Sr vacancy in Sr3B6O11F2 [P21] (site 2a at 0.44 0.64 0.47) was studied in r2SCAN with HSE06 band edges, where its zero-phonon energy for electron capture at a centre of charge -1 equals 4.94 eV, its structural relaxation energy after a defect of charge -1 captures an electron equals 1.53 eV, its mean energy of the phonons coupled to electron capture by a center of charge -1 equals 108 meV, its classical electron capture barrier for charge state -1 equals 1.90 eV, its PL peak position for radiative electron capture by the -1 charge state equals 3.41 eV and its PL band width W(300 K) for electron capture by the -1 state equals 0.97 eV. Within r²SCAN, ordered Hf0.8Zr0.2C [I4/m] is found to have a modulus of rigidity of 189 GPa and a Young's modulus E of 450 GPa. Cs3Pb2Br9 [P-3m1] was studied in r2SCAN+rVV10, where its formation energy equals -1.35 eV atom⁻¹. Within r²SCAN, ordered Hf0.5Zr0.5O2 [P-4m2] (at a temperature of 300 K) is found to have a lattice contribution to the thermal conductivity parallel to a of 3.8 W/(m K), a κph ∥ b of 3.8 W/(m K) and a lattice thermal conductivity κl in the c direction of 3.0 W/(m K). An O interstitial in KScO2 [R-3m] was studied in r2SCAN with HSE06 band edges (remark: further charges may be stable), where its donor level (+1/0) above Ev equals 1.06 eV, its donor level (+1/0) below Ec equals 4.31 eV, its transition level (0/−2) above Ev equals 3.31 eV and its transition level (0/−2) below Ec equals 2.05 eV. indium niobate [P2/c] (shear strain of +4.5% between the [100] and [010] directions) was studied in HSE, where its calculated lowest direct band-gap energy E_dir equals 5.093 eV, its E_strained − E_unstrained equals 4.361 meV/atom and its τ equals 2.614 GPa. Within r²SCAN, TiNbMo14 [Cmmm] (-1.5% uniaxial strain along [001]) is found to have a V/N of 15.7 Å³/atom. Within r²SCAN, the (151) surface of CrZn5 [Cmmm] is found to have a surface energy σ of 1.05 J/m^2. Cr2ZrO8 [Pmn21] was studied in r²SCAN, where its maximum squared thickness-shear coupling factor equals 1.1 %, its highest e31,f under substrate clamping equals 0.23 C/m2 and its maximum thin-film energy harvesting figure of merit equals 0.45 GPa. MoMn5C3 [Cm] was studied in r²SCAN, where its V/N equals 10.7 Å³/atom. Mn3Fe [Pmmm] was studied in r²SCAN, where its unscreened Drude plasma frequency ħω_p equals 4.30 eV, its smallest principal value of unscreened ħω_p equals 2.85 eV, its lowest plasmon energy ħω_pl equals 14.98 eV, its total solar absorptance of an opaque surface equals 43 %, its luminous transmittance of a 10 nm thick film equals 22 % and its width of the photon-energy range with hyperbolic dispersion equals 0.00 eV. BiScTe3 [R3m] was studied in r²SCAN, where its density ρ equals 6.33 g/cc, its ΔE vs. competing phases equals 26 meV/atom and its cohesive energy Ec equals 3.46 eV atom⁻¹. Within r²SCAN, YCo3Si2 [Imma] is found to have a plasma frequency of 2.69 eV, a root mean square (RMS) electron velocity on the Fermi surface of 3.63 ×10⁵ m/s, a product of electrical resistivity ρ and carrier mean free path λ of 26.7 ×10⁻¹⁶ Ω m², a lowest free-carrier plasma energy of 1.92 eV, a largest principal value of ωp of 3.74 eV and a resistivity scaling figure of merit ρλ for the best axis of 16.0 ×10⁻¹⁶ Ω m². A neutral Mg-on-Sn antisite (site 1 of 2) in CsRbMgSn [Amm2] (32-atom cell, from the pure elements) was studied in TM (remark: doubtful: it includes the strain energy of another functional's geometry), where its defect formation enthalpy ΔHf equals 1.91 eV. Within r²SCAN, AgPd2S3 [P-3m1] is found to have a V/N of 18.4 Å³/atom. Within mBEEF, Hf2Cu2GaSiAs2 [P-4m2] is found to have a near-Fermi-level density of states (DOS, window half-width ≈ 0.2 eV) of 0.217 states/eV per atom. Within r2SCAN+rVV10 with HSE06 band edges, perovskite GdGaO3(001) covered by rhombohedral ZnSnO3(11-20) (remark: 4f levels left out) is found to have a valence band lineup (film measured from the substrate) of 0.214 eV and a conduction band lineup (film measured from the substrate) of -2.46 eV. As on the Al site in wurtzite aluminum arsenide [P63mc] was studied in r2SCAN with HSE06 band edges (remark: further charges may be stable), where its zero-phonon energy for electron capture at a centre of charge +1 equals 1.46 eV, its structural relaxation energy after a defect of charge +1 captures an electron equals 0.17 eV, its mean energy of the phonons coupled to electron capture by a center of charge +1 equals 34 meV, its lower-bound Huang-Rhys factor for capture of an electron by the defect with charge +1 equals 5.0, its classical electron capture barrier for charge state +1 equals 2.45 eV and its PL peak position for radiative electron capture by the +1 charge state equals 1.29 eV. Within GGA-PBEsol, a substitutional N impurity at the O site (next to 1 Ir and 1 W) in NbWIrO9 [P3] (on 1 of 27 sublattice sites) (remark: doubtful: the cell isn't fully relaxed) is found to have an energy of substitution of 3.21 eV. Within r2SCAN+U, CoSO4 [Cmcm] is found to have a Néel temperature of 18 K, a magnetic transition temperature from mean-field theory (MFT) of 24 K, a paramagnetic Curie–Weiss temperature of -31 K, an energy span of the magnon dispersion of 6.2 meV, a speed of the fastest magnons of 2.9 km/s and a lowest magnon propagation speed of 0.39 km/s. In the lab, it shows a Néel temperature of 15.5 K (α, CrVO4 type) and a Curie-Weiss temperature of -47 K (α). Within GGA-PBEsol, ordered Ba0.8Sr0.2O [I4/m] is found to have a calculated lowest direct band-gap energy E_dir of 1.984 eV. Sc2SeO6 [P212121] was studied in r²SCAN, where its electronic contribution to the dielectric constant from r2SCAN equals 4.45. Within r2SCAN with HSE06 band edges, Li on Zn's site in La2Zn2O5 [Pnma] (site 4a at 0 0 0, in the growth that favours it most) (remark: further charges may be stable) is found to have a ΔHf (EF = E_VBM + Eg/2) of -1.14 eV. Within r2SCAN+U, MgMnO2 [R-3m] is found to have a Mg phonon band center of 328 cm-1, a Mn phonon band center of 195 cm-1 and an O phonon band center of 397 cm-1. Sr8Mn3N8 [C2/m] was studied in r²SCAN, where its V/N equals 19.2 Å³/atom. K2Ge2H4ICl [Pm] was studied in GGA-PBEsol, where its formation energy equals -0.45 eV atom⁻¹. AuGa3As2Se2 [P-4m2] was studied in GGA-PBEsol, where its V/N equals 23.5 Å³/atom. Na2MgSiO4 [Pc] was studied in a hybrid's calculation of manganese's light (HSE06 ΔSCF on r2SCAN+U's structure, scaled to measurement), where its luminescence energy of divalent manganese equals 2.347 eV. AgInSn [P2/m] was studied in GGA-PBEsol, where its room-temperature resistivity equals 15.5 μΩ cm. Within SevenNet-0 (machine-learned potential), YGaO2Te [P4mm] is found to have a V/N of 19.5 Å³/atom. In dissolved in Cu at 800 K was studied in r²SCAN, where its GB segregation free energy equals -0.536 eV, its most negative segregation energy equals -0.925 eV and its solute-induced volume change ΔV per solute atom equals 9.81 Å³. Ba3Ge2Sb2 [Immm] was studied in r2SCAN+rVV10, where its calculated E_gap equals 0.00 eV.